H₇SrTa in P2₁/m, at p = 3 GPa by LMBJ (remark: doubtful) -> CBM effective mass 2.15 mₑ
AuCu₄Mg₄ in I4/mmm by r2SCAN meta-GGA -> calculated band gap E_g 0.00 eV
AlBiS₅Sr₂ in Cmc2₁, conduction electrons by r2SCAN + SOC -> 600 K Seebeck coefficient when doped to 1e+18 carriers per cubic centimeter -638 μV/K, 600 K Seebeck coefficient when doped to 1e+19 carriers per cubic centimeter -440 μV/K, 600 K Seebeck coefficient when doped to 1e+20 carriers per cubic centimeter -244 μV/K, 600 K Seebeck coefficient when doped to 1e+21 carriers per cubic centimeter -64 μV/K
Mg2SiO4 in P-3m1, +2.4% uniaxial strain along [11-20] by DFT (PBEsol) -> V/N 10.6 A^3/atom [experimental value: unstrained Mg2SiO4 (Pnma): volume 10.31 Å³/atom (77 K, diffraction)]
AgAu₇Zn₂ in I4/mmm by r2SCAN meta-GGA -> CIELAB lightness L* 92, CIELAB red-green coordinate a* -4, CIELAB b* (+ yellow, − blue) 17, C* value in CIELAB color space 18
B₄Ta₂Ti in Immm by r2SCAN meta-GGA -> elastic constant C11 619 GPa, elastic constant C12 157 GPa, elastic constant C13 107 GPa, elastic constant C22 503 GPa, elastic constant C23 159 GPa, elastic constant C33 614 GPa
As₂Cs₂KSc in Ibam by r2SCAN+rVV10 -> E_above_hull 0.0 meV/atom, cohesive energy per atom 3.05 eV per atom, crystallographic density D_x 3.86 g cm⁻³
La4Co3FeO12 in P-1 by r2SCAN+U -> mean Bader effective charge Q_B of La 2.15 e, mean Bader effective charge Q_B of Co 1.59 e, mean Bader effective charge Q_B of Fe 1.91 e, mean Bader effective charge Q_B of O -1.27 e
O₄PtSe in Cmcm, at p = 5 GPa by HSE06 hybrid DFT -> maximum distance from O to its first-shell neighbors 2.019 angstrom, volume change -4.799 %
Ga₆InMg in P4/mmm by r2SCAN meta-GGA -> interband imaginary permittivity ε″ at 0.5 eV 214, interband imaginary permittivity ε″ at 0.75 eV 157, interband imaginary permittivity ε″ at 1 eV 124, interband imaginary permittivity ε″ at 1.25 eV 68, interband imaginary permittivity ε″ at 1.5 eV 44, interband imaginary permittivity ε″ at 2 eV 17
Ba₂CuHgO₄ (Hg1201) in P4/mmm by r2SCAN+U -> mean Bader effective charge Q_B of Ba 1.55 e, mean Bader effective charge Q_B of Cu 1.09 e, mean Bader effective charge Q_B of Hg 0.67 e, mean Bader effective charge Q_B of O -1.22 e
CaCu₁₀Y in Pmmm by r2SCAN meta-GGA -> EFG tensor eigenvalue V_zz for Ca 2.88 ×10²¹ V/m², electric field gradient asymmetry η at the calcium nucleus 0.16, modulus of the calcium nuclear quadrupole coupling e²Qq/h 2.84 MHz, highest NQR transition frequency for Ca 0.608 MHz, EFG tensor eigenvalue V_zz for Y 6.64 ×10²¹ V/m², electric field gradient asymmetry η at the yttrium nucleus 0.15
As₂Ga₂In₅P₅ in R3m, at p = 2 GPa by HSE06 hybrid DFT -> lowest q = 0 optical phonon frequency ν_opt (minus sign if imaginary) 31.35 1/cm
AgGaMg in P6̄2m by r2SCAN meta-GGA -> B_0 73 GPa
Rb4BiPu3O12 in I4/mmm by r2SCAN shifted to the HSE06 gap -> calculated energy difference ΔE (absorption onset minus band gap) 0.08 eV, absorption threshold for vertical transitions at α = 10 μm⁻¹ 2.52 eV, direct absorption coefficient at 589 nm 3.4 per μm, η_max of an ideal 0.5 μm thick solar cell (direct transitions only) 20.6 %
LiNdP₄O₁₂ (lithium neodymium tetraphosphate) in C2/c by r2SCAN meta-GGA -> average atomic basin volume of lithium from Bader analysis 3.1 Å3, average atomic basin volume of neodymium from Bader analysis 16.2 Å3, average atomic basin volume of phosphorus from Bader analysis 2.8 Å3, average atomic basin volume of oxygen from Bader analysis 16.3 Å3
clinopyroxene zinc metasilicate, point defect Oᵢ by r2SCAN with HSE06 band edges -> unpaired electron number in the q = +1 state 1, unpaired electron number in the q = 0 state 0.00, unpaired electron number in the q = -1 state 1, unpaired electron number in the q = -2 state 0.00
Mn6GePo4 in P4/n by HSE06 hybrid DFT -> calculated band gap E_g 0.81 eV
beta-silicon nitride, B_Si-Si_N by HSE06 hybrid DFT (remark: B_Si–Si_N(0) can rearrange into a lower defect; B_Si–Si_N can rearrange into a lower defect) -> metastable transition level ε(0/-) measured from the VBM 4.26 eV, metastable transition level ε(0/-) measured down from the CBM 1.51 eV
CuAu3Al2 in Imma by r2SCAN meta-GGA -> N(E_F) 0.23 per eV per atom
ErGa₄Ti₂ in I4/mmm by r2SCAN meta-GGA -> N(E_F) 0.50 per eV per atom
K3AgMgCl6 in R-3m by r2SCAN+rVV10 -> calculated E_g (direct) 3.87 eV
Cl₆CsPu in P3̄1c by r2SCAN+rVV10 -> E_above_hull 64 meV/atom, cohesive energy per atom 3.50 eV per atom, crystallographic density D_x 3.67 g cm⁻³, energy of formation including the spin-orbit interaction -1.995 eV per atom
FeGa₂S₄ (iron thiogallate) in I4̄2m by r2SCAN meta-GGA -> bulk-to-shear modulus ratio 1.68, longitudinal sound velocity 4.94 km/s, shear wave velocity 2.85 km/s, Debye velocity 3.16 km/s, T_Debye 341 K, κ_min 0.78 W/m·K